First-principles data

* CrFeSi (110) surface in No. 216, 16.8 Å film: HSE06 (remark: doubtful) work function 4.44 eV
* Hf2ZrS4Se2 in No. 5, ultrathin sheet, 1 layer: HSE06+BSE binding energy of the lowest direct exciton 0.695 eV, energy of the lowest bright exciton 1.662 eV
* Ti6WRu5 in No. 71: r²SCAN states at the Fermi level 0.47 per eV per atom
* MgTiTa2N4 in Pmma: r²SCAN net magnetic moment 0.00 μB/atom
* Sc2Ti2O7 in Fd-3m: r²SCAN, harmonic lowest optical phonon at Γ (negative if imaginary) by r2SCAN -122 cm⁻¹, highest phonon at Γ without the LO shift by r2SCAN 836 cm⁻¹, lowest phonon among the waves that double the cell (negative if imaginary) by r2SCAN -115 cm⁻¹, most imaginary phonon (negative, or 0 if there is none) by r2SCAN -122 cm⁻¹, top of the phonon spectrum by r2SCAN 866 cm⁻¹
* NiIrGe2 in No. 31: r²SCAN mean interband ε2 from 800 to 2500 nm 21
* Cs2ThCl6 (111) surface in No. 225, 18.5 Å film: HSE06 surface ionization energy 8.03 eV
* alpha-quartz silicon dioxide, (Zr_{Si} + V_{O}) complex: PBE0 (remark: Zr_Si–v_O(+2) may not be converged) transition level above valence band (+2/0) 3.69 eV
* Pu2Rh2In in No. 127, +4.5% shear strain between [110] and [001]: PBEsol+D3(BJ) net magnetic moment 1.96 μB/atom
* Ba3Se2S in No. 164, positive charge carriers (holes): HSE06 with spin–orbit coupling Seebeck coefficient at 900 K (doping 1e+18 per cm³) 729 μV/K, Seebeck coefficient at 900 K (doping 1e+19 per cm³) 531 μV/K, Seebeck coefficient at 900 K (doping 1e+20 per cm³) 336 μV/K, Seebeck coefficient at 900 K (doping 1e+21 per cm³) 162 μV/K
* SrZn2AgGa in No. 107: r²SCAN volume 21.0 Å³/atom
* Fr2NaPuCl6 in No. 225: r²SCAN+U electrons per atom (filled shells, Pu 6d) 1.9, electrons per atom (filled shells, Pu 5f) 5.2, band centre from the valence band top (filled shells, Pu 5f) -0.54 eV, electrons per atom (filled shells, Cl 3p) 5.6, band centre from the valence band top (filled shells, Cl 3p) -2.68 eV
* Cs5PS4Cl2 in No. 38: r²SCAN+rVV10 energy above hull 85 meV/atom, cohesive energy 3.39 eV/atom, density 3.28 g/cm³
* Co4Zn in No. 87: r²SCAN lowest optical phonon at the zone centre (negative if imaginary) 189.0 cm⁻¹
* NaTl3MnCl6 in No. 167: r²SCAN+U+rVV10 nearest neighbours (Mn–Cl) 2.55 Å, nearest neighbours (Na–Cl) 2.80 Å, nearest neighbours (Tl–Cl) 3.22 Å
* Ca3WO6 (tricalcium tungstate) in No. 14, +2.4% uniaxial strain along [100], other dimensions held: PBEsol (remark: doubtful) hole mass (harmonic mean over directions) 3.770 m_e
* Mg3BN3 (magnesium boron nitride) in No. 123: PBEsol volume 10.7 Å³/atom; vs observed: Mg3BN3 (P63/mmc): volume 12.46 Å³/atom (diffraction)
* Li2HfO3 (lithium hafnate) in No. 15, H_{i} defect: HSE06 transition level above valence band (+1/-1) 4.56 eV, transition level below conduction band (+1/-1) 1.46 eV
* Ca8Au2Sn in No. 12: r²SCAN absorption of a small sphere in water (400 to 700 nm) 35 μm²/μm³, absorption of a small sphere in water (700 to 1350 nm) 6.2 μm²/μm³
* raspite-type PWO: r²SCAN formation energy -2.08 eV/atom; vs observed: PbWO4 (tetragonal, I41/a): formation enthalpy -1121.3 kJ/mol (298 K)
* KTl3Zn2F8 in P-3m1: r²SCAN shifted to the HSE06 gap onset of direct absorption at 1 per μm 5.24 eV, calculated onset above band gap 0.04 eV, onset of direct absorption at 10 per μm 5.46 eV, direct absorption at 589 nm 0.00 per μm, efficiency of an ideal solar cell 0.5 μm thick by direct absorption 0.0 %
* Pm-3m KMgF3(110) deposited on R-3m CuAlO2(01-12): r²SCAN+rVV10 work of separation 0.683 J/m², shortest distance across 1.80 Å, interface dipole -0.954 eV
* Hf2ZrFe2Pd2As4 in No. 6: r²SCAN plasma frequency 1.29 eV, rms Fermi velocity 2.67 ×10⁵ m/s, resistivity times mean free path 83.7 ×10⁻¹⁶ Ω m², lowest plasma frequency 0.88 eV, highest plasma frequency 1.53 eV, resistivity times mean free path along best axis 61.1 ×10⁻¹⁶ Ω m²
* W3Se4S2 in No. 187: r²SCAN and r²SCAN+rVV10 (remark: signs depend on the cell's orientation) ions' part of the Pockels coefficient (r22) -0.04 pm/V